r2SCAN+U run on LaGdCoAlO6 (Pc) finished: ρ = 7.40 g/cm^3, energy above the convex hull of competing phases = 20 meV per atom
PBEsol run on rutile magnesium fluoride, +2% [001] uniaxial strain finished: m_e* = 0.52 m₀
PBEsol run on KYSe2 (R-3m) finished: hole effective mass (harmonic mean over directions) = 0.416 m₀, Hill shear modulus = 25.05 GPa, Young's modulus (Voigt–Reuss–Hill average) = 62.01 GPa, C11 = 79.80 GPa, C12 = 21.38 GPa
r²SCAN run on U2PtC2 (I4/mmm) finished: ρ = 14.55 g/cm^3, energy above the convex hull of competing phases = 0 meV per atom, E_coh = 6.86 eV/atom, N(E_F) = 0.63 per eV per atom
r²SCAN run on RbPt2 (Fd-3m) finished: integrated solar absorptance A_sol of an optically flat surface = 41 %, localised surface plasmon Q factor (−ε_1/ε_2) for 633 nm light = 0.00, reflectance at 633 nm = 58 %, visible light transmission (VLT) at 10 nm film thickness = 20 %, reflectance difference between polarizations at 633 nm = 0 points, ⟨ε_2^inter⟩ (λ = 800–2500 nm) = 20.4
r2SCAN+U run on Rb2FeTiO4 (I-4) finished: ρ = 4.11 g/cm^3
revTPSS run on sodium chloride finished: hole effective mass (harmonic mean over directions) = 1.330 m₀
rigid-ion Morse (force field) run on Zn2SnGeO6 (R3), (0001) in-plane biaxial strain of +1.5% finished: E(ε) − E(0) = 5.880 meV per atom, mean in-plane stress σ_∥ (positive = tensile) = 5.904 GPa
VASP (PBEsol) run on SnSe, doped with 10^17.5 cm⁻³ N, grown at 400 °C with anion share 1 finished: log₁₀(p/cm⁻³) = 19.84, acceptor binding energy = 0.000865 eV, base-10 logarithm of the compensating charge per cubic centimeter = 17.5, common logarithm of the solubility per cubic centimeter = 10.31, supersaturation of the dopant = 0.481 eV
Our DFT code (PBE) run on Al Σ5(210) with Ga and Ni finished: grain boundary energy = 0.096 J/m^2, solute segregation energy = -0.482 eV per solute, GB expansion = 1.07 Å
PBE run on baddeleyite (zirconia) (remark: doubtful) finished: hole effective mass (harmonic mean over directions) = 2.570 m₀
r2SCAN+rVV10 run on Be3As2 (P42/nmc) finished: ρ = 3.99 g/cm^3, energy above the convex hull of competing phases = -28 meV per atom, E_coh = 3.73 eV/atom
r²SCAN run on hexagonal lanthanum oxysulfide (P-3m1) finished: E_f = -3.46 eV/atom; vs expt.: formation enthalpy -1724 kJ/mol, or -3.573 eV/atom (powder, average of compiled experimental values)
LDA run on gallium phosphide, at p = 4 GPa finished: hole effective mass (harmonic mean over directions) = 0.215 m₀; vs expt.: GaP (F-43m) at ambient pressure: hole mass 0.5 m_e (mean value)
HSE06 run on CuInSn2P4 (I-4) finished: calculated band gap = 0.97 eV
PBEsol run on LuRh2B2 (I4/mmm), wavelength: 633, thickness: 10 finished: b* color value (+ yellow, − blue) = 5, chroma = 6, integrated solar absorptance A_sol of an optically flat surface = 41 %, visible light transmission (VLT) at 10 nm film thickness = 23 %, photon-energy span of the hyperbolic band = 0.00 eV, reflectance difference between polarizations at 633 nm = 7 points